Calculated properties

At the r2SCAN+D3(BJ) level, C5H10N2O6 [P21] shows a cell length b of 6.861 Å, a c-axis lattice parameter of 8.976 Å, a density of 1.616 g cm⁻³, an average nearest-neighbour interatomic distance of 1.087 Å, a β (conventional cell) of 95.00 ° and a distance from oxygen to the closest atom in its first coordination shell of 0.992 Å. Experimentally, C5H10N2O6 (P21) has a = 6.641, b = 6.916, c = 9.05 Å (80 K, X-ray diffraction, on the paper's own axes).